Simulation summary

Compound  Symmetry  Case  Theory  Remark  Result  measured
antifluorite Mg2Si  -  -1.6% uniaxial strain parallel to [111]  GGA-PBE  doubtful: so small a gap may close between the k-points  calculated bandgap 0.09 eV  unstrained Mg2Si (Fm-3m): band gap = 0.77 eV (extrapolated to 0 K)
perovskite PrScO3  -  -  GGA-PBE  -  atomic volume 13.4 Å3/atom  volume = 13.01 Å³/atom (298 K, diffraction)
ScCuSi  Pnma  -  r2SCAN meta-GGA  -  density 4.87 g/cm^3; E_compound − E_competing phases -51 meV atom⁻¹; E_coh 4.89 eV atom⁻¹; D(EF) 0.30 per eV per atom  density = 4.81 g/cm³ (TiNiSi type, X-ray density, X-ray diffraction)
α-Sc  -  -4.5% uniaxial strain parallel to [0001]  r2SCAN meta-GGA  -  electrical resistivity at 300 K 43.5 uOhm cm  unstrained Sc (hcp, P63/mmc): resistivity = 61 μΩ cm
BN  F-43m  -  r2SCAN meta-GGA  -  harmonic mean of the directional hole effective masses 0.502 m0  -
CuGa2O4  I41/amd  -  r²SCAN+rVV10  -  density 6.26 g/cm^3; E_compound − E_competing phases 64 meV atom⁻¹; E_coh 4.78 eV atom⁻¹  CuGa2O4 (spinel, Fd-3m): density = 6.17 g/cm³ (X-ray density)
delafossite LaCuO2  R-3m  -  GGA-PBEsol  -  calculated bandgap 2.41 eV  -
Sr2ZrReO6  I4/m  -  r2SCAN meta-GGA  -  density 6.87 g/cm^3; E_coh 6.34 eV atom⁻¹  -
CdTe  -  -  HSE06@PBE  -  calculated smallest valence-to-conduction band gap at the same k-point 1.459 eV  band gap = 1.5 eV (zinc blende)
Mg3TeO6  R3  -  r2SCAN meta-GGA  -  conduction-band effective mass 0.48 m0  -
orthorhombic GeS  Pnma  sheet, 3 layers  DFT-LDA  -  cleavage energy Ecl 0.59 J/m²  -
Co2OsPd2  P63/mmc  -  r2SCAN meta-GGA  -  atomic volume 13.3 Å3/atom  -